First-principles data

Within r²SCAN, Al1 Cr4 S8 Zn1 (space group F-43m) is found to have a constant-volume heat capacity at 50 K of 43 J/(mol K), a constant-volume heat capacity at 100 K of 146 J/(mol K), a constant-volume heat capacity at 200 K of 265 J/(mol K), a constant-volume heat capacity at 298 K of 307 J/(mol K), a constant-volume heat capacity at 600 K of 337 J/(mol K) and a constant-volume heat capacity at 1000 K of 344 J/(mol K).
Within r²SCAN, Mn1 P1 Rh1 (space group P-62m) is found to have a constant-volume heat capacity at 50 K of 15.6 J/(mol K), a constant-volume heat capacity at 100 K of 40.2 J/(mol K), a constant-volume heat capacity at 200 K of 61.2 J/(mol K), a constant-volume heat capacity at 298 K of 68.1 J/(mol K), a constant-volume heat capacity at 600 K of 72.9 J/(mol K) and a constant-volume heat capacity at 1000 K of 74.1 J/(mol K).
Within r2SCAN+rVV10, Ba5 Pt1 Se4 (space group I4/mmm) is found to have a constant-volume heat capacity at 50 K of 144 J/(mol K), a constant-volume heat capacity at 100 K of 213 J/(mol K), a constant-volume heat capacity at 200 K of 239 J/(mol K), a constant-volume heat capacity at 298 K of 245 J/(mol K), a constant-volume heat capacity at 600 K of 248 J/(mol K) and a constant-volume heat capacity at 1000 K of 249 J/(mol K).
Hf1 O6 Se2 (space group P21/c) was studied in r²SCAN, where its constant-volume heat capacity at 50 K equals 42.3 J/(mol K), its constant-volume heat capacity at 100 K equals 85.5 J/(mol K), its constant-volume heat capacity at 200 K equals 139.5 J/(mol K), its constant-volume heat capacity at 298 K equals 170.1 J/(mol K), its constant-volume heat capacity at 600 K equals 205.2 J/(mol K) and its constant-volume heat capacity at 1000 K equals 216.9 J/(mol K).
Within r²SCAN, Ba2 F6 Mg1 (space group P-3m1) is found to have a constant-volume heat capacity at 50 K of 46.8 J/(mol K), a constant-volume heat capacity at 100 K of 109.8 J/(mol K), a constant-volume heat capacity at 200 K of 174.6 J/(mol K), a constant-volume heat capacity at 298 K of 198.0 J/(mol K), a constant-volume heat capacity at 600 K of 216.9 J/(mol K) and a constant-volume heat capacity at 1000 K of 221.4 J/(mol K).
Within r²SCAN, ordered Hf0.5Ti0.5O2 (space group P-1) is found to have a constant-volume heat capacity at 50 K of 6.9 J/(mol K), a constant-volume heat capacity at 100 K of 20.4 J/(mol K), a constant-volume heat capacity at 200 K of 42.6 J/(mol K), a constant-volume heat capacity at 298 K of 55.2 J/(mol K), a constant-volume heat capacity at 600 K of 68.7 J/(mol K) and a constant-volume heat capacity at 1000 K of 72.6 J/(mol K).
In2Te3 (space group Imm2) was studied in r2SCAN+rVV10, where its constant-volume heat capacity at 50 K equals 66.5 J/(mol K), its constant-volume heat capacity at 100 K equals 100.5 J/(mol K), its constant-volume heat capacity at 200 K equals 117.5 J/(mol K), its constant-volume heat capacity at 298 K equals 121.5 J/(mol K), its constant-volume heat capacity at 600 K equals 124.0 J/(mol K) and its constant-volume heat capacity at 1000 K equals 124.5 J/(mol K). Experiment gives it a heat capacity of 124.7 J/(mol K) (orthorhombic ordered metal-deficient zinc blende, powder, 298.15 K, Tian-Calvet and relaxation calorimetry).
Ba2 Bi1 F8 (space group Imm2) was studied in r²SCAN, where its constant-volume heat capacity at 50 K equals 72 J/(mol K), its constant-volume heat capacity at 100 K equals 152 J/(mol K), its constant-volume heat capacity at 200 K equals 224 J/(mol K), its constant-volume heat capacity at 298 K equals 249 J/(mol K), its constant-volume heat capacity at 600 K equals 267 J/(mol K) and its constant-volume heat capacity at 1000 K equals 272 J/(mol K).
Ni2 P4 Sr1 (space group Fddd) was studied in r²SCAN, where its constant-volume heat capacity at 50 K equals 30.1 J/(mol K), its constant-volume heat capacity at 100 K equals 78.4 J/(mol K), its constant-volume heat capacity at 200 K equals 133.0 J/(mol K), its constant-volume heat capacity at 298 K equals 153.3 J/(mol K), its constant-volume heat capacity at 600 K equals 168.7 J/(mol K) and its constant-volume heat capacity at 1000 K equals 172.2 J/(mol K).
Within r²SCAN, Ti2InN (space group P63/mmc) is found to have a constant-volume heat capacity at 50 K of 14.0 J/(mol K), a constant-volume heat capacity at 100 K of 40.0 J/(mol K), a constant-volume heat capacity at 200 K of 69.6 J/(mol K), a constant-volume heat capacity at 298 K of 82.8 J/(mol K), a constant-volume heat capacity at 600 K of 94.8 J/(mol K) and a constant-volume heat capacity at 1000 K of 98.0 J/(mol K).
Bi2 S3 (space group R-3m) was studied in r2SCAN+rVV10, where its constant-volume heat capacity at 50 K equals 46.5 J/(mol K), its constant-volume heat capacity at 100 K equals 84.5 J/(mol K), its constant-volume heat capacity at 200 K equals 111.5 J/(mol K), its constant-volume heat capacity at 298 K equals 118.5 J/(mol K), its constant-volume heat capacity at 600 K equals 123.0 J/(mol K) and its constant-volume heat capacity at 1000 K equals 124.0 J/(mol K). As measured, Bi2 S3 (Pnma) has a heat capacity of 122.2 J/(mol K) (298 K).
Cu1 P1 Se1 (space group Pnma) was studied in r²SCAN, where its constant-volume heat capacity at 50 K equals 19.5 J/(mol K), its constant-volume heat capacity at 100 K equals 42.6 J/(mol K), its constant-volume heat capacity at 200 K equals 62.1 J/(mol K), its constant-volume heat capacity at 298 K equals 68.4 J/(mol K), its constant-volume heat capacity at 600 K equals 73.2 J/(mol K) and its constant-volume heat capacity at 1000 K equals 74.1 J/(mol K).
Cs1 I8 K3 Rb4 (space group R-3m) was studied in r2SCAN+rVV10, where its constant-volume heat capacity at 50 K equals 293 J/(mol K), its constant-volume heat capacity at 100 K equals 366 J/(mol K), its constant-volume heat capacity at 200 K equals 390 J/(mol K), its constant-volume heat capacity at 298 K equals 395 J/(mol K), its constant-volume heat capacity at 600 K equals 398 J/(mol K) and its constant-volume heat capacity at 1000 K equals 398 J/(mol K).
Ga1 Ir1 Mn1 O6 (space group C2/c) was studied in r2SCAN+U, where its constant-volume heat capacity at 50 K equals 18.0 J/(mol K), its constant-volume heat capacity at 100 K equals 56.7 J/(mol K), its constant-volume heat capacity at 200 K equals 126.0 J/(mol K), its constant-volume heat capacity at 298 K equals 165.6 J/(mol K), its constant-volume heat capacity at 600 K equals 206.1 J/(mol K) and its constant-volume heat capacity at 1000 K equals 217.8 J/(mol K).
Within r2SCAN+U, B1 Mn1 O4 Sr1 (space group Pnma) is found to have a constant-volume heat capacity at 50 K of 18.2 J/(mol K), a constant-volume heat capacity at 100 K of 51.1 J/(mol K), a constant-volume heat capacity at 200 K of 94.5 J/(mol K), a constant-volume heat capacity at 298 K of 119.7 J/(mol K), a constant-volume heat capacity at 600 K of 153.3 J/(mol K) and a constant-volume heat capacity at 1000 K of 165.9 J/(mol K).
Within r2SCAN+U, F4 Mn3 O2 (space group P42/mnm) is found to have a constant-volume heat capacity at 50 K of 25.2 J/(mol K), a constant-volume heat capacity at 100 K of 80.1 J/(mol K), a constant-volume heat capacity at 200 K of 151.2 J/(mol K), a constant-volume heat capacity at 298 K of 182.7 J/(mol K), a constant-volume heat capacity at 600 K of 212.4 J/(mol K) and a constant-volume heat capacity at 1000 K of 219.6 J/(mol K).
Within r²SCAN, Cr1 Mg2 N3 (space group Cmc21) is found to have a constant-volume heat capacity at 50 K of 8.4 J/(mol K), a constant-volume heat capacity at 100 K of 32.4 J/(mol K), a constant-volume heat capacity at 200 K of 78.0 J/(mol K), a constant-volume heat capacity at 298 K of 105.6 J/(mol K), a constant-volume heat capacity at 600 K of 135.6 J/(mol K) and a constant-volume heat capacity at 1000 K of 144.0 J/(mol K).
Within r²SCAN, beta-Mn3Al9Si is found to have a constant-volume heat capacity at 50 K of 25 J/(mol K), a constant-volume heat capacity at 100 K of 124 J/(mol K), a constant-volume heat capacity at 200 K of 243 J/(mol K), a constant-volume heat capacity at 298 K of 283 J/(mol K), a constant-volume heat capacity at 600 K of 313 J/(mol K) and a constant-volume heat capacity at 1000 K of 320 J/(mol K).
NaAlMo2O8 (space group C2/c) was studied in r²SCAN, where its constant-volume heat capacity at 50 K equals 41 J/(mol K), its constant-volume heat capacity at 100 K equals 100 J/(mol K), its constant-volume heat capacity at 200 K equals 176 J/(mol K), its constant-volume heat capacity at 298 K equals 217 J/(mol K), its constant-volume heat capacity at 600 K equals 270 J/(mol K) and its constant-volume heat capacity at 1000 K equals 287 J/(mol K).
Sb2 Se5 Sn2 (space group P-3m1) was studied in r2SCAN+rVV10, where its constant-volume heat capacity at 50 K equals 123.3 J/(mol K), its constant-volume heat capacity at 100 K equals 188.1 J/(mol K), its constant-volume heat capacity at 200 K equals 214.2 J/(mol K), its constant-volume heat capacity at 298 K equals 219.6 J/(mol K), its constant-volume heat capacity at 600 K equals 223.2 J/(mol K) and its constant-volume heat capacity at 1000 K equals 224.1 J/(mol K).
Sr2SnN2 (space group Cmce) was studied in r²SCAN, where its constant-volume heat capacity at 50 K equals 31.0 J/(mol K), its constant-volume heat capacity at 100 K equals 65.5 J/(mol K), its constant-volume heat capacity at 200 K equals 97.5 J/(mol K), its constant-volume heat capacity at 298 K equals 110.0 J/(mol K), its constant-volume heat capacity at 600 K equals 120.5 J/(mol K) and its constant-volume heat capacity at 1000 K equals 123.0 J/(mol K).
La2 O3 (space group R-3c) was studied in r²SCAN, where its constant-volume heat capacity at 50 K equals 23.5 J/(mol K), its constant-volume heat capacity at 100 K equals 57.5 J/(mol K), its constant-volume heat capacity at 200 K equals 95.0 J/(mol K), its constant-volume heat capacity at 298 K equals 109.0 J/(mol K), its constant-volume heat capacity at 600 K equals 120.5 J/(mol K) and its constant-volume heat capacity at 1000 K equals 123.0 J/(mol K). In experiments on La2 O3 (P-3m1), the heat capacity is 108.8 J/(mol K) (298.15 K, evaluated compilation).
Within r²SCAN, Ac4O2S3F2 (space group P-3m1) is found to have a constant-volume heat capacity at 50 K of 72 J/(mol K), a constant-volume heat capacity at 100 K of 152 J/(mol K), a constant-volume heat capacity at 200 K of 226 J/(mol K), a constant-volume heat capacity at 298 K of 250 J/(mol K), a constant-volume heat capacity at 600 K of 267 J/(mol K) and a constant-volume heat capacity at 1000 K of 272 J/(mol K).
Within r²SCAN, Cl1 Ho1 O1 (space group P4/nmm) is found to have a constant-volume heat capacity at 50 K of 16.8 J/(mol K), a constant-volume heat capacity at 100 K of 36.6 J/(mol K), a constant-volume heat capacity at 200 K of 55.8 J/(mol K), a constant-volume heat capacity at 298 K of 64.2 J/(mol K), a constant-volume heat capacity at 600 K of 71.7 J/(mol K) and a constant-volume heat capacity at 1000 K of 73.8 J/(mol K).
Within r2SCAN+rVV10, Na2H2P2O6·6H2O (space group C2/c) is found to have a constant-volume heat capacity at 50 K of 66 J/(mol K), a constant-volume heat capacity at 100 K of 168 J/(mol K), a constant-volume heat capacity at 200 K of 297 J/(mol K), a constant-volume heat capacity at 298 K of 381 J/(mol K), a constant-volume heat capacity at 600 K of 522 J/(mol K) and a constant-volume heat capacity at 1000 K of 603 J/(mol K).
Within r²SCAN, La4 Mn1 O1 Se6 (space group P63mc) is found to have a constant-volume heat capacity at 50 K of 122 J/(mol K), a constant-volume heat capacity at 100 K of 218 J/(mol K), a constant-volume heat capacity at 200 K of 272 J/(mol K), a constant-volume heat capacity at 298 K of 286 J/(mol K), a constant-volume heat capacity at 600 K of 296 J/(mol K) and a constant-volume heat capacity at 1000 K of 298 J/(mol K).
Within r²SCAN, Sc5 Sn3 (space group P63/mcm) is found to have a constant-volume heat capacity at 50 K of 57.6 J/(mol K), a constant-volume heat capacity at 100 K of 130.4 J/(mol K), a constant-volume heat capacity at 200 K of 176.8 J/(mol K), a constant-volume heat capacity at 298 K of 188.8 J/(mol K), a constant-volume heat capacity at 600 K of 196.8 J/(mol K) and a constant-volume heat capacity at 1000 K of 198.4 J/(mol K).
AlB2-type BaGa2 was studied in r²SCAN, where its constant-volume heat capacity at 50 K equals 38.4 J/(mol K), its constant-volume heat capacity at 100 K equals 60.3 J/(mol K), its constant-volume heat capacity at 200 K equals 70.5 J/(mol K), its constant-volume heat capacity at 298 K equals 72.9 J/(mol K), its constant-volume heat capacity at 600 K equals 74.4 J/(mol K) and its constant-volume heat capacity at 1000 K equals 74.7 J/(mol K).
F6 Mg1 Si1 (space group R-3) was studied in r²SCAN, where its constant-volume heat capacity at 50 K equals 19.2 J/(mol K), its constant-volume heat capacity at 100 K equals 54.4 J/(mol K), its constant-volume heat capacity at 200 K equals 112.8 J/(mol K), its constant-volume heat capacity at 298 K equals 146.4 J/(mol K), its constant-volume heat capacity at 600 K equals 182.4 J/(mol K) and its constant-volume heat capacity at 1000 K equals 192.8 J/(mol K).
Within r²SCAN, Al1 La1 O8 P2 (space group P-3) is found to have a constant-volume heat capacity at 50 K of 28 J/(mol K), a constant-volume heat capacity at 100 K of 74 J/(mol K), a constant-volume heat capacity at 200 K of 145 J/(mol K), a constant-volume heat capacity at 298 K of 191 J/(mol K), a constant-volume heat capacity at 600 K of 257 J/(mol K) and a constant-volume heat capacity at 1000 K of 282 J/(mol K).
Within r²SCAN, Nb1 Pd2 Sc1 Sn2 (space group Pmn21) is found to have a constant-volume heat capacity at 50 K of 40.8 J/(mol K), a constant-volume heat capacity at 100 K of 96.6 J/(mol K), a constant-volume heat capacity at 200 K of 132.6 J/(mol K), a constant-volume heat capacity at 298 K of 141.6 J/(mol K), a constant-volume heat capacity at 600 K of 147.6 J/(mol K) and a constant-volume heat capacity at 1000 K of 148.8 J/(mol K).
Bi2NiZrO6 (space group P21/c) was studied in r2SCAN+U, where its constant-volume heat capacity at 50 K equals 47 J/(mol K), its constant-volume heat capacity at 100 K equals 104 J/(mol K), its constant-volume heat capacity at 200 K equals 177 J/(mol K), its constant-volume heat capacity at 298 K equals 209 J/(mol K), its constant-volume heat capacity at 600 K equals 238 J/(mol K) and its constant-volume heat capacity at 1000 K equals 245 J/(mol K).